Computed values

[r2SCAN] RbCr5Se8 (P2/m) (remark: the magnetic order is undecided): magnetic moment per atom = 1.07 Bohr magnetons per atom
[r2SCAN] BiCuO2 (P2_1/m): enthalpy of formation = -0.97 eV/atom
[r²SCAN+rVV10] BaAg2SnS4 (I222): enthalpy of formation = -0.93 eV/atom
[PBE+D3] fluorite-type AuGa2: D(E) averaged from about 0.2 eV below to about 0.2 eV above EF = 0.312 states/eV per atom, average Fermi velocity = 11.11 10⁵ m/s
[r²SCAN+rVV10] KMoO2(AsO4) (C2/c): average volume per atom = 14.7 Å³ per atom [lab value: KMoO2(AsO4) (Pnma): volume = 13.70 Å³/atom (293 K, diffraction)]
[PBE] AuIrF8 (P-42_1m): crystallographic density Dx = 4.41 g/cm3, signed distance to the hull of all other phases (positive above) = 14 meV per atom, energy of cohesion = 3.28 eV/atom, density of states at the Fermi energy = 0.70 per eV per atom
[r²SCAN+rVV10] PbGa2SiS6 (P1): magnetic moment per atom = 0.00 Bohr magnetons per atom
[MACE-MPA-0+D3(BJ) (machine-learned potential)] Sb2STe2 (R3m), nanosheet, 1 layer: energy of cleavage = 0.52 J/m^2